Simulation summary

Formula & Space group & Method & Remark & Result & expt. \\
\hline
CdIn2SnAs4 & I-42m & HSE06+D3 & - & theoretical least direct gap 0.51 eV; density 5.80 g/cm³; energy above competing phases 2 meV/atom & - \\
TlLa5S8 & I-4 & DFT-HSE06 & - & theoretical least direct gap 2.55 eV; theoretical band gap with spin-orbit coupling 2.12 eV; theoretical least direct gap with spin-orbit coupling 2.52 eV & - \\
HoAgSe$_2$ & P2$_1$2$_1$2$_1$ & DFT-HSE06 & 4f levels left out & theoretical least direct gap 2.02 eV & - \\
Cs3Ba2US6 & C2/m & DFT-HSE06 & - & theoretical least direct gap 2.78 eV & - \\
RbSc(SeO$_3$)$_2$ & P6$_3$mc & r2SCANh & - & theoretical least direct gap 5.66 eV & optical gap = 4.9 eV (298 K, UV-vis diffuse reflectance) \\
NpPuO$_6$ & P-1 & DFT-HSE06 & - & theoretical least direct gap 2.54 eV & - \\
MgAl$_2$Se$_4$ & I-4 & r2SCAN+rVV10 & - & theoretical least direct gap 3.35 eV & - \\
BeAl$_2$SiN$_4$ & I-42m & GW (G₀W₀@r2SCAN) & - & theoretical least direct gap 5.51 eV; quasiparticle weight at valence top 0.80; quasiparticle weight at conduction bottom 0.85 & - \\